Calculated properties

According to HSE06, Sr2Pd4Bi3Sb (space group P-4m2, tetragonal) has a calculated band gap including spin-orbit coupling of 0.00 eV.
At the HSE06 level, Cu2InGaS4 (space group I-4, tetragonal) shows a calculated bandgap energy of 1.71 eV.
According to HSE06, K2PtBr4 (space group P4/mmm) has a calculated bandgap energy of 2.75 eV.
At the r²SCAN shifted to the HSE06 gap+SOC level, CsKCa2Bi2 (space group P4mm, tetragonal) shows a calculated offset of the absorption onset above the band gap of 0.23 eV, a photon energy at which the direct absorption coefficient reaches 10 μm⁻¹ of 2.02 eV, a direct optical absorption coefficient α at λ = 589 nm of 13 per μm and an ideal solar conversion efficiency of a 0.5 micron thick PV cell without phonon-assisted absorption of 26.7 %.
At the r2SCAN level, TbRhSi3 (space group I4mm, tetragonal) shows a real part of the relative permittivity at 633 nm of -0.37 and an imaginary part of the dielectric function at 633 nm of 24.
According to r2SCAN, TiV5Si2 (space group P-4m2, tetragonal) has a V/N of 13.2 Å3/atom.
At the r2SCAN level, ZrFe5 (space group F-43m) shows a V/N of 13.6 Å3/atom.
At the G0W0 with spin-orbit coupling level, Ge2SeS (space group R3m, rhombohedral) shows a calculated bandgap energy of 0.58 eV. Measurements on Ge2SeS (alloy, Pnma) find a band gap of 1.28 eV (optical absorption).
At the PBEsol level, Zn4SSe2Te (space group P-4m2) shows an incompressibility of 64 GPa.
At the revPBE level, fct FePt shows a longitudinal wave velocity v_l of 4.58 km/s, a transverse speed of sound of 2.44 km/s and a Θ_D of 332 K. In the lab, FePt (L1_0, P4/mmm) shows a Debye temperature of 340 K (correlated Debye model).
According to r²SCAN+U, Cu3(PO4)F3 (space group R3) has a calculated bandgap energy of 2.34 eV.
According to r²SCAN+rVV10, BaCa3Pt (space group I4mm) has a principal component of the electric field gradient at the barium site of -1.63 ×10²¹ V/m², a (V_xx − V_yy)/V_zz at the Ba site of 0.00, an absolute value of the nuclear quadrupole coupling constant of barium of 9.27 MHz and a highest pure quadrupole resonance frequency of barium of 4.64 MHz.
At the r²SCAN+rVV10 shifted to the HSE06 gap level, Au2SnS3 (space group Cmc21, orthorhombic) shows a refractive index for 589 nm light polarised parallel to the a-axis of 2.70, a refractive index n_b at 589 nm of 2.93 and a refractive index n_c at 589 nm of 2.87.
At the r²SCAN+rVV10 level, I4/mmm SrO2(001) on P41212 SiO2(001) shows a shortest distance across the interface of 1.75 Å and a potential step due to the interface dipole of -3.68 eV.
According to r2SCAN, Sr3Ni2Sn4 (space group C2/m, monoclinic) has a V/N of 26.5 Å3/atom.
At the r2SCAN level, the (211) surface of antiperovskite La3InN (space group Pm-3m, cubic) shows a work function of 2.53 eV.